Calculations on a S self-interstitial in α′-gallium(III) sulfide [Cc, No. 9] with HSE06 (remark: further charges may be stable) yield a trap level Et − Ev (+2/0) of 0.53 eV, a trap depth Ec − Et (+2/0) of 2.41 eV, a trap level Et − Ev (0/-2) of 2.33 eV and a trap depth Ec − Et (0/-2) of 0.62 eV. Calculations on Nb2WSe2S4 [Cm] with r2SCAN+rVV10 yield a Vzz(Nb) of -5.99 ×10²¹ V/m², an asymmetry parameter η of the Nb EFG tensor of 0.14, a Nb quadrupolar coupling magnitude of 46.3 MHz, a highest NQR transition frequency for Nb of 7.71 MHz, a Vzz(W) of -18.2 ×10²¹ V/m² and an asymmetry parameter η of the W EFG tensor of 0.08. Calculations on LaPO4 [P21/c] with an estimate of Ce³⁺'s light (PBEsol ΔSCF and a learned potential's force constants, scaled to measurement) yield an estimated Eem (Ce³⁺, 5d→4f) of 3.70 eV. Calculations on Zr on Ho's site in CsHoZnTe3 [Cmcm] with r2SCAN+rVV10 with HSE06 band edges yield a photoluminescence linewidth at 300 K for recombination of a valence-band hole with the defect in charge state 0 of 0.26 eV. Calculations on cubic Au1 Sb1 Sn1 [P2₁3, No. 198] with PBEsol yield an E_f of -0.16 eV per atom. With SOGGA, we obtain for tetragonal Ga4 La1 Ti2 [I4/mmm, No. 139] a theoretical bandgap of 0.00 eV. With r2SCANh, we obtain for D-type erbium(III) sulfide (structure relaxed at the r²SCAN level) (remark: 4f levels left out) a theoretical bandgap of 2.37 eV. Measurements on it find a band gap of 2.58 eV (monoclinic, single crystal). With r2SCAN+rVV10, we obtain for FrNaAg2Po2 [P-3m1] a Vzz(Fr) of -12.6 ×10²¹ V/m², an asymmetry parameter η of the Fr EFG tensor of 0.00, a Vzz(Na) of 0.30 ×10²¹ V/m², an asymmetry parameter η of the Na EFG tensor of 0.00, a Na quadrupolar coupling magnitude of 0.756 MHz and a highest NQR transition frequency for Na of 0.378 MHz. With r2SCAN+rVV10, we obtain for rhombohedral CdCl₂(0001) covered by orthorhombic YGe(010) (remark: this method failed a lab check: work of separation) a work of separation of 0.890 J/m^2. Calculations on rhombohedral Ag3 Bi3 S8 Ti1 [R3̄m, No. 166] with r2SCAN yield a K0 of 61 GPa. Calculations on Sr2GdIrO6 [C2/m] with r2SCAN yield an E_f of -2.55 eV per atom. Calculations on H in an interstitial position in layered perovskite Ca₃Ti₂O₇ with HSE06 yield a trap level Et − Ev (+1/-1) of 3.90 eV and a trap depth Ec − Et (+1/-1) of 0.16 eV. Calculations on rhombohedral MoS₂(0001) covered by tetragonal Sr₃Ti₂O₇(001) with r2SCAN+rVV10 with HSE06 band edges yield a valence band offset ΔEv (positive if lower in MoS₂) of 0.36 eV and a conduction band offset ΔEc (positive if lower in MoS₂) of 2.41 eV. With r2SCAN, we obtain for rhombohedral Co8 Cr1 Zr3 [R3m, No. 160] a Zr 4d electron count per atom (filled states) of 3.2, a centroid of the occupied Zr 4d PDOS (EF = 0) of -2.59 eV, a Cr 3d electron count per atom (filled states) of 5.0, a centroid of the occupied Cr 3d PDOS (EF = 0) of -1.55 eV, a Co 3d electron count per atom (filled states) of 7.8 and a centroid of the occupied Co 3d PDOS (EF = 0) of -2.50 eV. Calculations on C incorporated on the Al sublattice complexed with Ca incorporated on the Al sublattice in sapphire (aluminum oxide) with HSE06 (remark: shallow levels aren't counted) yield a highest stable charge state of 3 e. With r2SCAN shifted to the HSE06 gap, we obtain for orthorhombic La3 O6 Sc1 [Cmc2₁, No. 36] a RI (long-wavelength limit) of 1.97, an optical dielectric constant of 3.87, a refractive index at a wavelength of 589 nm of 2.00, a long-wavelength birefringence of 0.020, a 589 nm birefringence of 0.021 and an Abbe coefficient of 39. With PET-OMAD-S (machine-learned potential), we obtain for Cd3Pt4In [I4/mmm] a volume per atom of 16.8 A^3/atom. Calculations on TiIrHgAl [F-43m] with rVV10 yield a volume per atom of 16.7 A^3/atom. Calculations on rhombohedral Cd1 Cu1 Sc1 Te4 Tl2 [R3m, No. 160] with r2SCAN yield a total magnetic moment per atom of 0.00 Bohr magnetons per atom. With r2SCAN, we obtain for cubic Mo1 Nb1 Ta2 [Fm3̄m, No. 225] an imaginary dielectric function ε2 (interband only) at 3 eV of 19 and an imaginary dielectric function ε2 (interband only) at 5 eV of 20. Calculations on tetragonal Ca1 Mg1 Se2 [P4/mmm, No. 123] (under biaxial strain of -1.5% in the (100) plane) with PET-OMAD-S+D3(BJ) (machine-learned potential) yield a volume per atom of 21.5 A^3/atom. With r2SCAN, we obtain for orthorhombic Al1 Fe2 Y6 [Immm, No. 71] an E_f of -0.07 eV per atom. Calculations on trigonal F6 Hg3 Ru1 [P3̄1m, No. 162] with r2SCAN yield a total magnetic moment per atom of 0.00 Bohr magnetons per atom. With r2SCAN, we obtain for hexagonal H1 Se1 Y1 [P6₃/mmc, No. 194] an E_f of -1.63 eV per atom.